CsPO3 (No. 57) by r²SCAN -> volume per atom 20.9 Å³ per atom
YCu (No. 221) by GGA-PBEsol -> density of states within about 0.2 eV of the Fermi energy 0.568 states/eV per atom, average electron speed at the Fermi level 5.974 10⁵ m/s, arithmetic mean of the Voigt and Reuss shear moduli 37.94 GPa, Young's modulus E in the Hill approximation 97.81 GPa, elastic stiffness c11 123.6 GPa, elastic stiffness c12 54.20 GPa [experiment: C11 = 113.4 GPa (300 K, experiment quoted from Morris et al. 2004), C12 = 48.4 GPa (300 K, experiment quoted from Morris et al. 2004)]
Heusler CuAuZn2 by r²SCAN -> magnetic moment 0.00 μB/atom
ceria (CeO2) (No. 225), -1.5% biaxial strain parallel to (001) by r²SCAN -> elastic strain energy 8.566 meV/atom, avg. in-plane stress (+ = tension) -6.358 GPa
BiSbSe3 (No. 12), free-standing 2D crystal, 1L by PBE+D3(BJ) -> energy of cleavage 0.41 J/m2
In2PAs (P-4m2), +1% biaxial strain in the (100) plane by PET-OMat-S (machine-learned potential) -> frequency of the lowest Γ-point optical mode (negative values denote imaginary frequencies) 60.47 cm^-1
NpRu2Zn (No. 166) by GGA-PBE -> maximum local magnetic moment 3.67 Bohr magnetons, saturation magnetization 0.43 T, absolute value of the spin polarization at EF 49 %, energy gain of the FM state over the most stable alternative spin configuration 17 meV per magnetic atom
rutile-type RuO2, uniaxial [110] strain of +2.25%, laterally clamped by GFN1-xTB (tight binding) -> elastic strain energy 4.977 meV/atom, stress along the uniaxial loading direction (positive for tension) 5.576 GPa
Na4Te3 (I-43d) by r2SCAN+rVV10 -> volume per atom 28.9 Å³ per atom
B2 MgY, ε_[110] = +0.8%, uniaxial by GGA-PBEsol -> volume per atom 26.6 Å³ per atom [experiment: unstrained MgY (Pm-3m): volume = 27.65 Å³/atom (diffraction)]
ordered W0.5Mo0.5Te2 (No. 59), ε_[001] = -1.5%, uniaxial by rVV10 (remark: without LO-TO splitting) -> maximum zone-center phonon frequency (no LO-TO splitting) 267 cm^-1
CdHgZn3S5 (No. 160) by GGA-PBEsol -> frequency of the lowest Γ-point optical mode (negative values denote imaginary frequencies) 23.20 cm^-1